DFT results

KMg4Sb3 (R-3m) was studied in PET-MAD-S 1.6 (machine-learned potential), where its lowest zone-center optical phonon frequency (negative if imaginary) equals 53.51 cm^-1.
platinum monosulfide (PtS) (P4₂/mmc) was studied in GFN1-xTB (tight binding) (remark: doubtful: it relaxed to a cell whose proportions differ from the given one's by over 8%), where its V/N equals 18.6 Å^3/atom. As measured, it has a volume of 18.36 Å³/atom (diffraction).
Zn₂Hg₂CdSe₅ (R3m) (R3m-type order, 25% pairs of dissimilar atoms) was studied in GAM (remark: doubtful: it includes the strain energy of another functional's geometry), where its E − E(R3m order, 0% unlike pairs) equals -0.425 meV per atom.
NbCrRuZn (F-43m) was studied in r2SCAN, where its saturation magnetization equals 0.60 T and its spin polarisation at the Fermi level equals -30 %.
CuPd₂Sb (Fm3̄m) was studied in r2SCAN, where its modulus of rigidity equals 20.3 GPa, its Young's modulus equals 58.1 GPa, its Poisson coefficient equals 0.43, its ρ equals 10.5 g/cc, its bulk modulus of elasticity equals 142 GPa and its universal elastic anisotropy index equals 14.
Within r2SCAN, Rb₂Si₄O₉ (P6₃/m) (at a temperature of 300 K) is found to have a phonon thermal conductivity in the a direction inside one 100 nm grain of 3.1 W/mK, an intragranular κ_lat along the b axis (grain size 100 nm) of 3.1 W/mK and a grain-interior phonon thermal conductivity parallel to c at 100 nm grain size of 5.8 W/mK.
Within HSE06 with spin–orbit coupling, electron transport in LaCa₃P₂N (Immm) is found to have an absolute Seebeck coefficient S(T = 600 K) at doping level N = 1e+18 cm⁻³ of -484 μV K⁻¹, an absolute Seebeck coefficient S(T = 600 K) at doping level N = 1e+19 cm⁻³ of -289 μV K⁻¹ and an absolute Seebeck coefficient S(T = 600 K) at doping level N = 1e+20 cm⁻³ of -117 μV K⁻¹.
Pt₃Ni (Imm2) was studied in r2SCAN, where its normalized volume derivative of the magnetic moment, (V/M)(dM/dV) equals 0.49 and its bulk modulus of elasticity equals 235 GPa.